Simulation summary

Q: What does hybrid DFT (HSE06) give for a vacant oxygen site complexed with lanthanum replacing hafnium in monoclinic HfO2 (remark: the host may rearrange around La_Hf(+2))?
A: The binding energy (positive if they attract) (Fermi level at the host's own trapped hole's level) is 0.35 eV.

Task: estimate the DFT (r2SCAN) result for the (10-10) PPtTm surface in P-6m2 (top layer Tm, then Pt).
Answer: work function 3.2 eV

Task: estimate the DFT (r2SCAN) result for the (0001) surface of Hf6NiSb2 in P-62m (ending in Hf3Sb2 over Hf3Ni and, on the other side, ending in Hf3Ni over Hf3Sb2).
Answer: mean surface energy 2.00 J/m² and mean tensile surface stress averaged over directions 1.5 N/m

Task: estimate the DFT (r2SCAN) result for In3GaN4 in I-42m.
Answer: volume 14 Å³ per atom

Task: estimate the r²SCAN + SOC result for As2CaCrCu in I-4m2.
Answer: orbital moments (spins along c, Cu) 0.003 μB and orbital moments (spins along a, Cu) 0.002 μB

Task: estimate the DFT (r2SCAN) result for CeS3Th2 in P-3m1.
Answer: calculated band gap 0.0 eV

Q: What does DFT (r2SCAN) give for MgZnCo4S8 in F-43m?
A: The electron effective mass is 0.84 electron masses.

Task: estimate the PBEsol+U result for CuMoF6 in P-1 (remark: without LO-TO splitting).
Answer: highest zone-center phonon 613 cm⁻¹

Q: What does DFT (r2SCAN) give for a helium interstitial defect in Ce3La6N10 in C2/m?
A: The binding energy of one added He atom is -0.28 eV, the volume that one added He atom takes up is 1.4 Å³ and the change of the cell's net moment with one He atom added is 0.00 μB.

Task: estimate the DFT (r2SCAN) result for Ga4Se5Zn in P3m1.
Answer: calculated Kane energy of the transition across the least direct gap 2.36 eV

Task: estimate the DFT (r2SCAN) result for Hf5AlSn3 in P63/mcm.
Answer: magnetic moment 0.0 μB per atom

Task: estimate the hybrid DFT (HSE06) result for F5RbU in P21/c.
Answer: calculated least direct gap 3.46 eV

Q: What does r²SCAN+rVV10 give for KNb3O8 in Cmcm?
A: The volume is 15 Å³ per atom.
Experimentally, KNb3O8 (Cmcm) has a volume of 14.91 Å³/atom (diffraction).

Task: estimate the hybrid DFT (HSE06) result for NaNiZr2F11 in C2/m.
Answer: electronic permittivity 2.16, refractive index 1.47, birefringence 0.013, reflectance below the gap 0.036 and electronic polarisability 14.1 Å³ per formula unit

Q: What does hybrid DFT (HSE06) give for selenium replacing phosphorus (next to 2 Al and 2 B) in Al3B2GaP6 in C2 (1 out of 18) (remark: doubtful: it includes the strain energy of another functional's geometry)?
A: The substitution energy is 0.8 eV.

Q: What does hybrid DFT (HSE06) give for Ba2NaO3 in Immm?
A: The lowest optical phonon at the zone centre (negative if imaginary) is -295.6 cm⁻¹.